DFT results

Task: estimate the r2SCAN+rVV10 result for Sr3Al2As4 (C2/c, #15).
Answer: electron effective mass for density of states calculations 0.88 m₀, effective DOS Nc (T = 300 K) 2.1e+19 cm⁻³, energy separation to the next conduction band 0.01 eV, effective mass of holes 0.39 m₀, hole density-of-states effective mass 0.50 m₀ and valence band effective density of states Nv at room temperature 8.9e+18 cm⁻³

Task: estimate the r2SCAN+U result for Ba2Bi2CuZnF14 (C2/c).
Answer: volume magnetization μ0M 0.038 T

Q: What does r2SCAN give for Hf2TcAl (P4/mmm, #123)?
A: The λ⟨ω²⟩ (r2SCAN) is 66 meV² and the ω_log (r2SCAN) is 17.1 meV.

Q: What does r2SCAN+rVV10 give for C22H32S4 (P-1)?
A: The Pugh ratio (K/G) is 2.47, the speed of sound (longitudinal) is 3.74 km/s, the shear sound velocity is 1.92 km/s, the average speed of sound is 2.15 km/s, the Debye temperature TD is 311 K and the κ_min is 0.99 W/(m·K).

Q: What does HSE06 give for BaPb6 (Cmcm, #63)?
A: The ΔEf is -0.1 eV atom⁻¹.

Experiment gives CoO (Fm-3m) a volume of 9.71 Å³/atom (diffraction).
Task: estimate the r2SCAN+U result for cobalt(II) oxide (P6_3/mmc, #194).
Answer: cell volume per atom 10 A^3/atom

Q: What does r2SCAN+U with the gap of HSE06, with independent particles give for Ni3(AsO4)2 (Cmce)?
A: The extinction coefficient k of the film at 248 nm is 0.05 and the n (film, λ = 248 nm) is 2.37.

Task: estimate the r2SCAN with HSE06 band edges result for an O vacancy (V_O) in M-type lutetium tantalate (crystallographic site 8f, atomic coordinates (0.25, 0.47, 0.22)).
Answer: zero-phonon line for hole capture in charge state +1 3.53 eV, reorganization energy for hole capture by the q = +1 defect 1.40 eV, average phonon energy ⟨ħω⟩ for hole trapping at a defect of charge +1 43 meV, lower-bound Huang-Rhys factor for capture of a hole by the defect with charge +1 32.2, crossing-point barrier for nonradiative multiphonon hole capture by the center in charge state +1 0.81 eV and free-to-bound emission peak (radiative hole capture, initial q = +1) 2.13 eV

Q: What does r2SCAN give for Rb2Li3AlO4 (Ibam, #72)?
A: The Pugh ratio (K/G) is 1.79, the speed of sound (longitudinal) is 5.13 km/s, the shear sound velocity is 2.90 km/s, the average speed of sound is 3.22 km/s, the Debye temperature TD is 406 K and the κ_min is 1.1 W/(m·K).

Task: estimate the HSE06 result for Zr at the Al position (Zr_Al) in rhombohedral BiAlO3 (R3c, #161) (on 1 of 8 sublattice sites).
Answer: computed largest Eg near the Fermi energy 3.787 eV and computed HOMO-LUMO energy gap ΔEHL 0.000 eV

Task: estimate the r2SCAN result for La5Au4Ga (P4/mmm, #123).
Answer: interband part of Im ε(ω) at a photon energy of 0.5 eV 70, interband part of Im ε(ω) at a photon energy of 0.75 eV 45, interband part of Im ε(ω) at a photon energy of 1 eV 30, interband part of Im ε(ω) at a photon energy of 1.25 eV 26, interband part of Im ε(ω) at a photon energy of 1.5 eV 21 and interband part of Im ε(ω) at a photon energy of 2 eV 18

Experimentally, unstrained LaIrAs (I41md) has a band gap of 0 eV (a metal, no gap).
Task: estimate the HSE06 result for LaIrAs (I4_1md, #109) (biaxially strained by -2% in the (100) plane).
Answer: computed band-gap energy 0.0 eV

Q: What does HSE06 give for GaPaMoO6 (P4_2nm, #102)?
A: The computed smallest direct gap is 1.70 eV, the computed E_gap with SO coupling is 1.68 eV and the computed smallest same-k valence-to-conduction gap with SOC is 1.68 eV.

Task: estimate the r2SCAN result for NaCuScCl5 (C2/c, #15).
Answer: zz component of the Na electric-field-gradient tensor in its principal axis system 0.96 ×10²¹ V/m², sodium electric field gradient (EFG) asymmetry parameter 0.99, absolute value of eQV_zz/h at the sodium nucleus 2.41 MHz, highest-frequency Na NQR line 1.39 MHz, zz component of the Cu electric-field-gradient tensor in its principal axis system 1.25 ×10²¹ V/m² and copper electric field gradient (EFG) asymmetry parameter 0.07

Task: estimate the r2SCAN result for BaPd (Pnma).
Answer: orbital-resolved DOS at EF for Ba 5d (eV⁻¹ per Ba atom) 0.15 and orbital-resolved DOS at EF for Pd 4d (eV⁻¹ per Pd atom) 0.056

Q: What does r2SCAN give for olivine-type lithium lutetium silicate?
A: The vibrational free energy F_vib at T = 50 K is 78 meV atom⁻¹, the vibrational free energy F_vib at T = 100 K is 76 meV atom⁻¹, the vibrational free energy F_vib at T = 200 K is 68 meV atom⁻¹, the vibrational free energy F_vib at T = 298 K is 53 meV atom⁻¹, the vibrational free energy F_vib at T = 600 K is -28 meV atom⁻¹ and the vibrational free energy F_vib at T = 1000 K is -188 meV atom⁻¹.